NaGdW$_{2}$O$_{8}$ (I$\bar{4}$) by r2SCAN shifted to the HSE06 gap => direct optical absorption onset E$_{onset}$ at 1 μm⁻¹ 5.58 eV, calculated optical absorption onset relative to E$_{g}$ 0.16 eV, direct optical absorption onset E$_{onset}$ at 10 μm⁻¹ 5.86 eV, 589 nm absorption coefficient due to k-conserving transitions 0.00 per μm, ideal solar cell efficiency η (thickness L = 0.5 μm, direct absorption) 0.0 %
Si(CN$_{2}$)$_{2}$ (Pn$\bar{3}$m), V$_{\mathrm{N}}$ center by r2SCAN with HSE06 band edges (remark: The perfect crystal gains by a distortion that a defect or a carrier set off in another calculation, so it is probably unstable at 0 K, and these numbers are for the undistorted form; From another starting structure this defect rearranged the whole cell, so a lower form exists, its energies are upper limits, and its levels may be wrong) => ZPL energy for hole capture by the 0 charge state 2.90 eV, Franck-Condon shift d$_{FC}$ for capture of a hole by a center of charge 0 1.41 eV, average phonon energy for hole capture in charge state 0 128 meV, S (Huang–Rhys, lower bound) for h⁺ capture at q = 0 11.0, classical hole capture barrier (q = 0) 0.39 eV, vertical emission energy for radiative hole capture by the 0 state 1.49 eV
EuAg$_{5}$In (Pnma) by r2SCAN => interband imaginary permittivity ε″ at 0.5 eV 116, interband imaginary permittivity ε″ at 0.75 eV 65, interband imaginary permittivity ε″ at 1 eV 45, interband imaginary permittivity ε″ at 1.25 eV 32, interband imaginary permittivity ε″ at 1.5 eV 23, interband imaginary permittivity ε″ at 2 eV 13
RuAsPo (P2$_{1}$/c) by r2SCAN => number of electrons in occupied 6p states per Po atom 3.9, polonium 6p band centre (filled states only, valence band top at zero) -3.16 eV
FeCl$_{3}$ bilayer by r2SCAN+rVV10 (remark: this method failed a lab check: normal stiffness) => interlayer normal stiffness 46.7 GPa/nm
CHLiO2 (C2/c) by r2SCAN+rVV10 => number of electrons in occupied 1s states per H atom 0.8, hydrogen 1s band centre (filled states only, valence band top at zero) -4.73 eV, number of electrons in occupied 2p states per C atom 2.0, carbon 2p band centre (filled states only, valence band top at zero) -5.27 eV, number of electrons in occupied 2p states per O atom 4.8, oxygen 2p band centre (filled states only, valence band top at zero) -2.38 eV
MnFe(BO$_{3}$)$_{2}$ (P$\bar{1}$) by HSE06 => calculated band gap 2.02 eV
MgHg$_{4}$STe$_{4}$ (Imm2) by PBEsol => wavenumber of the lowest-lying optical phonon at the Brillouin zone centre (negative if imaginary) 14.45 1/cm, mean κ$_{lat}$ (T = 300 K) 0.864 W m-1 K-1, direction-averaged lattice contribution to the thermal conductivity at room temperature with every element isotopically pure 0.868 W m-1 K-1
ZnTe (F-43m), Ta migration by the interstitial mechanism, zinc-blende, charge +2, unpaired electrons: 3 by HSE06 (remark: The search reached its limit of time before it had tried every likely hop, so a lower path is likelier than usual; If the spin changes on the way, to 1 unpaired electrons, the barrier in r2SCAN could be as low as 1.74 eV) => 3D migration energy barrier E$_{m}$ 2.01 eV
BiInS3 (Pnma), S vacancy, site 4c at 0.5 0.25 0.12, in the growth that favours it most by r2SCAN+rVV10 with HSE06 band edges (remark: further charges may be stable) => formation energy with the Fermi level at midgap 0.35 eV
C10H5FN2 (P-1) by LDA => mean atomic volume 10.1 Å³ per atom [measured: volume = 11.77 Å³/atom (293 K, diffraction)]
Sc$_{3}$Hf$_{2}$Al$_{3}$ (Immm) by r2SCAN => DOS at E$_{F}$ 0.55 per eV per atom
Pd$_{2}$ZnIn$_{4}$ (R$\bar{3}$m) by r2SCAN => spectral reflectance R(λ) at 450 nm 74 %, spectral reflectance R(λ) at 550 nm 70 %, spectral reflectance R(λ) at 633 nm 77 %, spectral reflectance R(λ) at 650 nm 78 %
Ca3Mn2O7 (I4/mmm) by r2SCAN+U => C$_{11}$ 333 GPa, C$_{12}$ 85.3 GPa, C$_{13}$ 97.1 GPa, C$_{33}$ 315 GPa, C$_{44}$ 97.6 GPa, C$_{66}$ 102 GPa
Gd$_{3}$ScO$_{6}$ (Ia$\bar{3}$) by HSE06 => Young's modulus calculated with HSE06 169 GPa, elastic shear modulus μ at the HSE06 level 65 GPa, K$_{0}$ 145.8 GPa
ZnIn$_{2}$Te$_{4}$ (I$\bar{4}$2m) by r2SCAN+rVV10 shifted to the HSE06 gap => ordinary index n$_{o}$ at 589 nm (E ⊥ c) 3.38, real part of the refractive index for E ∥ c at 589 nm 3.58
Li3Ra2TaN4 (C2/c) by r2SCAN => valence-band separation E$_{v1}$ − E$_{v2}$ 0.01 eV
Zr$_{4}$Ni$_{2}$Ga$_{5}$ (P2/m) by r2SCAN => Zr 4d partial density of states at the Fermi level per eV per Zr atom 0.72, Ni 3d partial density of states at the Fermi level per eV per Ni atom 0.42, Ga 4s partial density of states at the Fermi level per eV per Ga atom 0.024, Ga 4p partial density of states at the Fermi level per eV per Ga atom 0.23
Tl4Nb4O13 (F-43m) by r2SCAN+rVV10 => mass per unit volume 7.81 g cm⁻³, decomposition energy ΔE$_{d}$ (compound minus competing phases) 44 meV/atom, atomisation energy per atom 5.75 eV per atom, density of states at the Fermi energy 0.04 per eV per atom
In$_{3}$AlAs$_{4}$ (P$\bar{4}$3m) by r2SCAN+rVV10 => average linear TEC at T = 100 K 1.9 ×10⁻⁶ K⁻¹, average linear TEC at T = 200 K 4.2 ×10⁻⁶ K⁻¹, average linear TEC at room temperature 5.0 ×10⁻⁶ K⁻¹, average linear TEC at T = 400 K 5.3 ×10⁻⁶ K⁻¹, average linear TEC at T = 500 K 5.4 ×10⁻⁶ K⁻¹, average linear TEC at T = 700 K 5.5 ×10⁻⁶ K⁻¹
ScTaO4 (Pnc2), Sc vacancy, in the growth that favours it most by r2SCAN with HSE06 band edges (remark: further charges may be stable) => formation energy with the Fermi level at midgap 2.60 eV
Y$_{2}$NiPt$_{4}$Ge$_{3}$ (P$\bar{4}$m2) by r2SCAN => E$_{f}$ -0.88 eV per atom
K$_{2}$CuBr$_{2}$Cl$_{2}$ (Fmmm) by r2SCAN+rVV10 => convex hull distance ΔE$_{hull}$ 17 meV/atom, atomisation energy per atom 3.13 eV per atom, mass per unit volume 2.97 g cm⁻³
CaZn$_{5}$O$_{6}$ (C222) by rigid-ion Morse (force field) => bulk elastic modulus 131 GPa